DFT results

1. Fe$_{3}$Co$_{4}$Ge$_{2}$ in P$\bar{3}$m1: r2SCAN maximum local moment m$_{max}$ 3.06 μ_B, saturation magnetization 1.62 T, abs(P(E$_{F}$)) 41 %, E(lowest non-FM order) − E(FM) 104 meV per magnetic atom
2. Ni$_{2}$O(PO$_{4}$) in Pnma: r2SCAN (remark: the magnetic order is undecided) maximum local moment m$_{max}$ 1.70 μ_B, saturation magnetization 0.14 T, abs(P(E$_{F}$)) 94 %, E(lowest non-FM order) − E(FM) -2 meV per magnetic atom
3. L12 Fe3Pt in Pm-3m: r2SCAN maximum local moment m$_{max}$ 3.12 μ_B, saturation magnetization 2.08 T, abs(P(E$_{F}$)) 77 %, E(lowest non-FM order) − E(FM) 117 meV per magnetic atom [expt.: ordered moment 2.7 μB (for Fe), saturation moment per atom 2.2 μB (Cu3Au (L1_2) type, ordered, extrapolated to 0 K, magnetization)]
4. Mn$_{3}$Al$_{2}$Sn$_{5}$Si$_{4}$ in P4/mmm: r2SCAN maximum local moment m$_{max}$ 0.89 μ_B, saturation magnetization 0.00 T, abs(P(E$_{F}$)) 0.00 %, E(lowest non-FM order) − E(FM) -30 meV per magnetic atom
5. MnGaO$_{3}$ in P$\bar{1}$: HSE06 maximum local moment m$_{max}$ 3.25 μ_B, saturation magnetization 0.00 T, E(lowest non-FM order) − E(FM) -20.7 meV per magnetic atom
6. Fe<sub>2</sub>USi<sub>2</sub> in I4/mmm: r2SCAN maximum local moment m$_{max}$ 2.53 μ_B, saturation magnetization 0.32 T, abs(P(E$_{F}$)) 21 %, E(lowest non-FM order) − E(FM) -5 meV per magnetic atom
7. SrCa3Ni13 in R3m: r2SCAN (remark: the magnetic order is undecided) maximum local moment m$_{max}$ 0.65 μ_B, abs(P(E$_{F}$)) 58 %, E(lowest non-FM order) − E(FM) 2 meV per magnetic atom
8. BaFe$_{2}$(P$_{2}$O$_{7}$)$_{2}$ in P$\bar{1}$: r2SCAN+U maximum local moment m$_{max}$ 4.06 μ_B, saturation magnetization 0.00 T, E(lowest non-FM order) − E(FM) -12 meV per magnetic atom